| Compound | Space group | Functional | Spin magnetisation [T] | experimental value |
|---|---|---|---|---|
| orthorhombic Ta-Fe-Rh compound Ta6Fe5Rh | Immm | r2SCAN with spin–orbit coupling | 0.42 | - |
| Fe5Co2 | I4/mmm | r2SCAN with spin–orbit coupling | 2.48 | - |
| monoclinic cobalt iron sulfide CoFeS4 | P2_1/c | r2SCAN with spin–orbit coupling | 0.14 | - |
| cubic Zr-Fe-Rh compound Zr2FeRh | Fm-3m | r2SCAN with spin–orbit coupling | 0.18 | - |
| cubic Ti-Fe-Pt compound TiFe4Pt | F-43m | r2SCAN with spin–orbit coupling | 1.38 | - |
| FeNi3 | Pmmm | r2SCAN with spin–orbit coupling | 1.35 | FeNi3 (fcc): saturation magnetisation 1.265 T (300 K) |
| trigonal sodium chromium vanadium chloride NaCrVCl6 | P-31c | r2SCAN with spin–orbit coupling | 0.34 | - |
| trigonal V-W compound V2W | P-3m1 | r2SCAN with spin–orbit coupling | 0.15 | - |
| LaCrSnO6 | P-31c | r2SCAN with spin–orbit coupling | 0.10 | - |
| ZrCrCo4 | F-43m | r2SCAN with spin–orbit coupling | 1.45 | - |
| rhombohedral Ca-Ni-Cu compound Ca3Ni8Cu | R-3m | r2SCAN with spin–orbit coupling | 0.18 | - |
| trigonal strontium zinc manganese fluoride SrZnMnF6 | P312 | r2SCAN with spin–orbit coupling | 0.44 | - |
| tetragonal V-Cr-Co compound V2CrCo | P4/mmm | r2SCAN with spin–orbit coupling | 0.29 | - |
| orthorhombic Sc-Mn-Ga compound Sc3MnGa2 | Cmmm | r2SCAN with spin–orbit coupling | 0.31 | - |
| orthorhombic Cu1 Mo1 O6 Te1 | P2_12_12 | r2SCAN with spin–orbit coupling | 0.10 | - |
| CoPd3 | Pm-3m | r2SCAN with spin–orbit coupling | 0.62 | CoPd3 (alloy, Fm-3m): saturation moment per atom 0.85 μB (magnetic induction) |